DFT results

Al17Lu4Gd8Si3O45N3 (P1, No. 1) | an estimate of Ce³⁺'s light (r2SCAN+U ΔSCF and a learned potential's force constants) | estimated Stokes shift of Ce³⁺ 0.35 eV | estimated width of each of Ce³⁺'s two emission bands at 300 K 261 meV
cuspidine-type Ga2Gd4O9 | an estimate of Ce³⁺'s light (PBEsol ΔSCF and a learned potential's force constants) | estimated Stokes shift of Ce³⁺ 0.29 eV | estimated width of each of Ce³⁺'s two emission bands at 300 K 230 meV
high-temperature barium metasilicate | an estimate of Ce³⁺'s light (PBEsol ΔSCF and a learned potential's force constants) | estimated Stokes shift of Ce³⁺ 0.32 eV | estimated width of each of Ce³⁺'s two emission bands at 300 K 227 meV
BaSr2SiO5 (I4/mcm) | an estimate of Ce³⁺'s light (PBEsol ΔSCF and a learned potential's force constants) | estimated Stokes shift of Ce³⁺ 0.32 eV | estimated width of each of Ce³⁺'s two emission bands at 300 K 232 meV
CdSrGeS4 (Ama2, No. 40) | an estimate of Ce³⁺'s light (r2SCAN+U ΔSCF and a learned potential's force constants) | estimated Stokes shift of Ce³⁺ 0.18 eV | estimated width of each of Ce³⁺'s two emission bands at 300 K 166 meV
Ca3Ba3Li8Si4N12 (C2, No. 5) | an estimate of Ce³⁺'s light (PBEsol ΔSCF and a learned potential's force constants) | estimated Stokes shift of Ce³⁺ 0.32 eV | estimated width of each of Ce³⁺'s two emission bands at 300 K 235 meV